DFT results

Q: What does PET-OMAD-S (machine-learned potential) give for ordered HgS0.8Se0.2 (space group R3m, rhombohedral)?
A: The formation energy is -0.19 eV/atom.

Task: estimate the DFT (PBE) result for TaIrGe (space group I4mm).
Answer: density 15.81 g/cm³, energy above competing phases 141 meV/atom, cohesive energy 6.70 eV/atom and states at Fermi level 0.16 per eV per atom

Q: What does r2SCAN+rVV10 give for IrGa3S3 (space group Cm, monoclinic)?
A: The net magnetic moment is 0.00 μB/atom.

Q: What does r2SCAN+rVV10 give for Gd2PBr2 (space group P3m1, trigonal)?
A: The density is 6.08 g/cm³, the cohesive energy is 4.97 eV/atom and the states at Fermi level is 0.28 per eV per atom.

Q: What does r2SCAN+U give for GeVO4 (space group Pmmm, orthorhombic)?
A: The volume is 9.6 Å³/atom.

Task: estimate the r2SCAN meta-GGA result for WEuO4 (space group I4_1/a, tetragonal).
Answer: density 7.82 g/cm³, energy above competing phases -103 meV/atom and cohesive energy 6.45 eV/atom

Q: What does PBE+D3(BJ) give for a bismuth substitutional on tin (site 3 of 3) in Sn3HfS8 (space group Cm, monoclinic) (1/6 substitution) (remark: doubtful: it relaxed to a cell whose proportions differ from the given one's by over 8%)?
A: The net spin moment of the cell is 0.699 μB and the largest spin moment on one atom is 0.065 μB.

Q: What does r2SCAN+rVV10 give for Au2Se (space group R-3m)?
A: The formation energy is 0.11 eV/atom.

Task: estimate the DFT (PBE) result for Ag (space group Fm-3m) (+1.5% biaxial strain in the (001) plane, other dimensions held).
Answer: density of states within about 0.2 eV of the Fermi level 0.281 states/eV per atom, mean Fermi velocity 13.80 10⁵ m/s, Drude plasma energy (mean over directions) 8.875 eV, Drude plasma energy (in the basal plane) 8.875 eV, Drude plasma energy (along c) 8.874 eV and resistivity times mean free path, ρλ (mean over directions) 8.808 10⁻¹⁶ Ω m²
Experiment gives unstrained Ag (Fm-3m) a plasma energy of 8.81 eV, a plasma energy of 8.9 eV (Drude fit to optical data) and a plasma energy of 9 eV.

Q: What does r2SCAN meta-GGA give for CuAu-ordered GaP0.5As0.5 (-3% biaxial strain parallel to (001))?
A: The computed band gap is 1.29 eV.
In the lab, unstrained GaP0.5As0.5 (alloy, F-43m) shows a band gap of 2.05 eV.

Task: estimate the HSE06 with spin-orbit coupling where it matters result for RbGeBr3 (space group R3m, rhombohedral) (carriers: electrons).
Answer: mean electron effective mass 0.26 m_e

Task: estimate the r2SCAN meta-GGA result for Hf2ReCu (space group Fm-3m).
Answer: volume 17.1 Å³/atom